rock-salt LaP (Fm3̄m) by PBEsol -> α_V/3 (300 K) 9.125 ppm/°C, overall Grueneisen parameter (T = 300 K) 1.456, Cp (300 K) 47.80 J/(mol K), S_298.15 66.48 J/(mol K) [experiment: heat capacity 44.36 J/(mol K) (single crystal, 300 K, relaxation calorimetry)]
ThPt₂B₂C (I4/mmm) by PBEsol, harmonic -> PBEsol first phonon gap edge ratio (upper/lower, 1 if gapless) 1.48, E_ZPE from PBEsol phonons 60.9 meV/atom, vibrational entropy at 298 K (PBEsol) 156.0 J/(mol K)
Na₅Cr(PO₄)₂F₂ (P3̄) by harmonic phonons (r2SCAN+U, with PBEsol+U's Born charges) -> vibrational entropy at 298 K (r2SCAN+U) 358 J/(mol K), min ω_ph(q) over cell-doubling q (r2SCAN+U, < 0 if imaginary) 55 cm^-1, r2SCAN+U top-to-bottom frequency ratio of the first phonon gap (1 if gapless) 1.05, max. phonon frequency at q = 0 (r2SCAN+U, without NAC) 1152 cm^-1, largest imaginary phonon frequency (r2SCAN+U, reported as negative, 0 if none) 0 cm^-1, r2SCAN+U frequency of the lowest zone-center optical mode (imaginary reported as negative) 83 cm^-1
KBa₂SbO (P4/mmm) by PET-OMAD, quasi-harmonic to first order, at constant pressure (on a structure that the potential relaxed and DFT didn't) -> heat capacity at constant pressure at 300 K by a learned potential 130.0 J/(mol K)
LaRuSi₃ (I4mm) by PBEsol, harmonic -> PBEsol first phonon gap edge ratio (upper/lower, 1 if gapless) 1.24, E_ZPE from PBEsol phonons 41.3 meV/atom, vibrational entropy at 298 K (PBEsol) 137.0 J/(mol K)
La2FeAlO6 (R-3) by PBEsol, harmonic, at constant volume -> harmonic C_v(298 K) from PBEsol 199 J/(mol K)
HP1-SiS2 (P21/c) by PBEsol, harmonic -> PBEsol first phonon gap edge ratio (upper/lower, 1 if gapless) 1.18, E_ZPE from PBEsol phonons 55.0 meV/atom, vibrational entropy at 298 K (PBEsol) 76.5 J/(mol K) [experiment: SiS2 (Ibam): standard entropy 80.33 J/(mol K) (298 K)]
D023-ZrGa₃ (I4/mmm) by r2SCAN with the coupling to phonons -> γ (r2SCAN) 2.53 mJ/(mol K²) [experiment: ZrGa3 (tetragonal, I4/mmm): Sommerfeld coefficient 2.5 mJ/(mol K²)]
Cu by PBEsol -> α_V/3 (300 K) 14.07 ppm/°C, overall Grueneisen parameter (T = 300 K) 2.024, Cp (300 K) 24.23 J/(mol K), S_298.15 31.24 J/(mol K) [experiment: linear thermal expansion coefficient 17 10⁻⁶/K (annealed), Grüneisen parameter 1.96 (derived from expansion, compressibility and heat capacity), heat capacity 24.8 J/(mol K) (fcc, 273 to 373 K), standard entropy 33.15 J/(mol K) (native copper, 298 K)]
BiCuOSe (P4/nmm) by PBEsol, harmonic, at constant volume -> harmonic C_v(298 K) from PBEsol 92.4 J/(mol K)
NaCl-type NaBr, at 4 gigapascals by PET-OMAD-S (machine-learned potential) -> α_V/3 (300 K) 22.99 ppm/°C, overall Grueneisen parameter (T = 300 K) 1.519, Cp (300 K) 49.32 J/(mol K), S_298.15 76.46 J/(mol K) [experiment: NaBr (B1, Fm-3m) at ambient pressure: heat capacity 52.3 J/(mol K) (298 K); NaBr (Fm-3m) at ambient pressure: standard entropy 86.82 J/(mol K) (single crystal, 298.15 K, low-temperature calorimetry); NaBr (cubic, Fm-3m) at ambient pressure: linear thermal expansion coefficient 42.52 10⁻⁶/K (X-ray lattice constants); NaBr (rock salt, Fm-3m) at ambient pressure: Grüneisen parameter 1.697 (298 K)]
CaYAlO₄ (C2/m) by r2SCAN, harmonic, at constant volume -> lattice specific heat at 298 K in the harmonic approximation (r2SCAN) 132.3 J/(mol K)
TaP (P6̄m2) by PET-OMAD-S (machine-learned potential) -> lowest optical phonon frequency at Γ (imaginary shown as negative) 364.2 cm^-1, α_V/3 (300 K) 6.199 ppm/°C, overall Grueneisen parameter (T = 300 K) 1.522, Cp (300 K) 43.78 J/(mol K), S_298.15 50.18 J/(mol K)
Ca₃LuPd₄ (Im3̄m) by r2SCAN, quasi-harmonic to first order, at constant pressure, with the electrons' part, if any -> r2SCAN-calculated heat capacity Cp at 300 K 201.6 J/(mol K)
MoCuBeB₂ (I4̄m2) by PBEsol, harmonic, at constant volume -> harmonic C_v(298 K) from PBEsol 90.0 J/(mol K)
wurtzite MnO (P63mc) by r2SCAN+U, quasi-harmonic to first order, at constant pressure -> C_p(300 K) from r2SCAN+U 41.2 J/(mol K) [experiment: MnO (Fm-3m): heat capacity 45.4 J/(mol K) (298 K)]
HfZr2Ti (P-6m2) by PET-OMAD, quasi-harmonic to first order, at constant pressure (on a structure that the potential relaxed and DFT didn't) -> heat capacity at constant pressure at 300 K by a learned potential 96.8 J/(mol K)
LiYS₂ (R3̄m) by PBEsol -> S_298.15 113.08 J/(mol K)
Na₄MgBi₂ (R3m) by r2SCAN+rVV10, quasi-harmonic to first order, at constant pressure -> r2SCAN-calculated heat capacity Cp at 300 K 177.8 J/(mol K)
NaLaS₂ (P2/m) by PBEsol, harmonic -> PBEsol first phonon gap edge ratio (upper/lower, 1 if gapless) 1, E_ZPE from PBEsol phonons 29.9 meV/atom, vibrational entropy at 298 K (PBEsol) 136.8 J/(mol K), harmonic C_v(298 K) from PBEsol 94.4 J/(mol K)
NaAlSe₂ (I4/mcm), temperature: 300 by PET-MAD, anharmonic (SCPH), at 300 K, on a structure that the potential relaxed and DFT didn't -> volume at 300 K from SCPH with a machine-learned potential 23.77 Å3/atom, vibrational entropy at 300 K from SCPH with a machine-learning potential 140.8 J/(mol K) [experiment: NaAlSe2 (C2/c): volume 24.88 Å³/atom (diffraction)]
CuScTe2 (P21/m), temperature: 300 by self-consistent phonons (a learned potential corrected by r2SCAN, on DFT's structure as the potential relaxed it when warm) -> vibrational free energy at 300 K from SCPH with an r2SCAN-corrected potential -42.9 meV/atom, SCPH phonon entropy S_ph(300 K) from an ML potential with an r²SCAN correction 158.4 J/(mol K), minimum T with no imaginary phonon modes (SCPH + r²SCAN-corrected MLIP) 0.0 K, degree of anharmonicity σ at 300 K from SCPH with a machine-learned potential corrected to r2SCAN, neglecting zero-point vibrations 0.27
BaPbMo₂O₈ (I4̄) by PET-OMAD-S (machine-learned potential) -> α_V/3 (300 K) 16.80 ppm/°C, overall Grueneisen parameter (T = 300 K) 1.542, Cp (300 K) 241.4 J/(mol K), S_298.15 319.3 J/(mol K)
RuP3 (Im-3) by PBEsol, quasi-harmonic to first order, at constant pressure, with the electrons' part, if any -> PBEsol specific heat at constant pressure at 300 K 88.4 J/(mol K)